composition	cell volume (measured) [Å³]
CeAl2 (MgCu2 (C15) type, Fd-3m, Z = 8, X-ray diffraction)	533.4
AgCu3Cr4O12 (Im-3, Z = 2, 295 K, synchrotron powder XRD)	376.9
LaB4Ir4 (P42/n, Z = 2, diffraction)	233.9
NdP (rock salt, Fm-3m, Z = 4)	199.2
C8H7 (P21, Z = 4, 150 K, diffraction)	570.5
VIr (P4/mmm, Z = 1, diffraction)	28.01
Si3Os2 (Pbcn, 40 atoms per cell, diffraction)	549.7
TbSi2Ni2 (I4/mmm, 10 atoms per cell, diffraction)	149.5
TaCu3Se4 (P-43m, Z = 1, powder)	180.7
C5H10Cl3MoO2 (P-1, 42 atoms per cell, 100 K, diffraction)	510.7
GaCuSe2 (I-42d, Z = 4)	345.5
Sr9Ni7O21 (R-3c, hexagonal axes, Z = 6)	2829
Ba2Cd2Sb3 (C2/m, Z = 4, 170 K, diffraction)	936.2
MgTb (CsCl type, Pm-3m, 2 atoms per cell, 298 K)	54.18
BaEr2ZnO5 (Pnma, 36 atoms per cell, diffraction)	493.9
Pr2CuO4 (I4/mmm, 14 atoms per cell, 293 K, neutron powder diffraction)	192.1
HfGe2 (Cmcm, Z = 4, diffraction)	216.4
ZnCO3 (R-3c, hexagonal axes, 30 atoms per cell, single crystal, single-crystal X-ray diffraction)	280.5
C3H6O4N (P21/c, Z = 4, 300 K, diffraction)	528.6
RbH2SNO3 (Pbca, Z = 8, 298 K, diffraction)	839.3
Ti5Sn3 (D8_8, Mn5Si3 type, P63/mcm, Z = 2)	306
Ta (Im-3m, 2 atoms per cell, single crystal, native mineral grains, possibly impure)	35.8
Li3CeBi2 (P-3m1, Z = 1, 200 K, diffraction)	141.8
FeBiO3 (R3c, hexagonal axes, 30 atoms per cell, 295 K, X-ray powder diffraction)	372.5